Calculations on a randomly substituted solid solution of ZnSn(Sb0.104P0.896)2 (space group I-42d, tetragonal) with r²SCAN+rVV10 yield a volume of 23.1 Å³/atom.

With BLYP, we obtain for HfTiRhAg3 (space group P4mm, tetragonal) a volume of 18.4 Å³/atom.

With PET-OMat-S (machine-learned potential), we obtain for Fe3ZnC (space group Pm-3m, cubic) a volume of 10.6 Å³/atom.

Measurements on ZrRh (Pm-3m) find a volume of 17.24 Å³/atom (diffraction). Calculations on ZrRh (space group Cmcm) with r²SCAN yield a volume of 18.1 Å³/atom.